DFT results

PBEsol+DMFT at 600 K with J = 0.5 eV, paramagnetic run on LaNiO3 in Pm-3m, j: 0.5, double counting: following, kelvin: 600 finished: paramagnetic DMFT band gap = 0.0 eV, m*/m_band (DMFT) = 1.9, Sommerfeld constant per formula unit calculated within DMFT = 5.6 mJ/(mol K²), largest dynamically screened local magnetic moment along a single axis in the paramagnetic phase (DMFT) = 0.3 μB, largest unscreened (instantaneous) local moment along one axis within DMFT = 1.22 μB; vs experimental value: LaNiO3 (R-3c): band gap = 0 eV (a metal, no gap), Sommerfeld coefficient = 11.7 mJ/(mol K²) (on a single crystal)
PBEsol+DMFT at 600 K with a fixed double counting, paramagnetic run on cubic Laves phase LuCo2 finished: paramagnetic DMFT band gap = 0.0 eV, m*/m_band (DMFT) = 1.7, Sommerfeld constant per formula unit calculated within DMFT = 13.1 mJ/(mol K²), largest unscreened (instantaneous) local moment along one axis within DMFT = 1.51 μB, largest dynamically screened local magnetic moment along a single axis in the paramagnetic phase (DMFT) = 0.4 μB; vs experimental value: band gap = 0 eV (a metal, no gap), Sommerfeld coefficient = 26.55 mJ/(mol K²) (zero field, at 0 K, low-temperature heat capacity)
PBEsol+DMFT at 600 K with a fixed double counting, paramagnetic run on Ni3Ga in P6_3/mmc, No. 194, double counting: fixed, kelvin: 600 finished: paramagnetic DMFT band gap = 0.0 eV, m*/m_band (DMFT) = 1.7, Sommerfeld constant per formula unit calculated within DMFT = 24.5 mJ/(mol K²), largest dynamically screened local magnetic moment along a single axis in the paramagnetic phase (DMFT) = 0.2 μB, largest unscreened (instantaneous) local moment along one axis within DMFT = 1.01 μB; vs experimental value: Ni3Ga (Cu3Au type, Pm-3m): band gap = 0 eV (a metal, no gap), Sommerfeld coefficient = 24 mJ/(mol K²)
PBEsol+DMFT at 600 K with a fixed double counting, paramagnetic run on cubic TiH2, double counting: fixed, kelvin: 600 finished: paramagnetic DMFT band gap = 0.0 eV, m*/m_band (DMFT) = 1.2, Sommerfeld constant per formula unit calculated within DMFT = 6.3 mJ/(mol K²), largest dynamically screened local magnetic moment along a single axis in the paramagnetic phase (DMFT) = 0.2 μB, largest unscreened (instantaneous) local moment along one axis within DMFT = 1.65 μB; vs experimental value: TiH2 (Fm-3m): band gap = 0 eV (metallic, no gap); TiH2 (phase not stated): Sommerfeld coefficient = 4.5 mJ/(mol K²)
PBEsol+DMFT at 600 K with a fixed double counting, paramagnetic run on HfV2 in I4_1/amd, No. 141, double counting: fixed, kelvin: 600 finished: paramagnetic DMFT band gap = 0.0 eV, m*/m_band (DMFT) = 1.3, Sommerfeld constant per formula unit calculated within DMFT = 21.4 mJ/(mol K²), largest dynamically screened local magnetic moment along a single axis in the paramagnetic phase (DMFT) = 0.4 μB, largest unscreened (instantaneous) local moment along one axis within DMFT = 1.95 μB; vs experimental value: HfV2 (C15 Laves (MgCu2 type), Fd-3m): band gap = 0 eV (a metal, no gap); HfV2 (Laves phase, Fd-3m): Sommerfeld coefficient = 65.1 mJ/(mol K²)
PBEsol+DMFT at 600 K with a fixed double counting, paramagnetic run on filled skutterudite LaFe4As12 in Im-3, No. 204 finished: paramagnetic DMFT band gap = 0.0 eV, m*/m_band (DMFT) = 1.3, Sommerfeld constant per formula unit calculated within DMFT = 45.4 mJ/(mol K²), largest unscreened (instantaneous) local moment along one axis within DMFT = 1.65 μB, largest dynamically screened local magnetic moment along a single axis in the paramagnetic phase (DMFT) = 0.3 μB; vs experimental value: band gap = 0 eV (a metal, no gap), Sommerfeld coefficient = 134 mJ/(mol K²) (filled skutterudite, from fit above the Curie temperature, specific heat)
PBEsol+DMFT at 600 K with a fixed double counting, paramagnetic run on ThCr2Si2-type KNi2Se2 finished: paramagnetic DMFT band gap = 0.0 eV, m*/m_band (DMFT) = 1.9, Sommerfeld constant per formula unit calculated within DMFT = 27.2 mJ/(mol K²), largest unscreened (instantaneous) local moment along one axis within DMFT = 1.07 μB, largest dynamically screened local magnetic moment along a single axis in the paramagnetic phase (DMFT) = 0.3 μB; vs experimental value: band gap = 0 eV (a metal, no gap), Sommerfeld coefficient = 44 mJ/(mol K²) (with a mass enhanced only at low temperatures, from 2 to 10 K, by heat capacity, on a powder)
PBEsol+DMFT at 600 K with J = 0.3 eV, paramagnetic run on cubic perovskite SrRuO3, j: 0.3, double counting: following, kelvin: 600 finished: paramagnetic DMFT band gap = 0.0 eV, m*/m_band (DMFT) = 1.6, Sommerfeld constant per formula unit calculated within DMFT = 26.7 mJ/(mol K²), largest dynamically screened local magnetic moment along a single axis in the paramagnetic phase (DMFT) = 0.6 μB, largest unscreened (instantaneous) local moment along one axis within DMFT = 1.58 μB; vs experimental value: SrRuO3 (Pnma): Sommerfeld coefficient = 33 mJ/(mol K²); SrRuO3 (phase not stated): band gap = 0 eV (metallic, no gap)
PBEsol+DMFT at 600 K with a fixed double counting, paramagnetic run on CoS2 in Pnnm, double counting: fixed, kelvin: 600 finished: paramagnetic DMFT band gap = 0.0 eV, m*/m_band (DMFT) = 2.8, Sommerfeld constant per formula unit calculated within DMFT = 23.7 mJ/(mol K²), largest dynamically screened local magnetic moment along a single axis in the paramagnetic phase (DMFT) = 0.8 μB, largest unscreened (instantaneous) local moment along one axis within DMFT = 1.52 μB; vs experimental value: CoS2 (Pa-3): band gap = 0 eV (a metal, no gap), Sommerfeld coefficient = 25.8 mJ/(mol K²) (single crystal)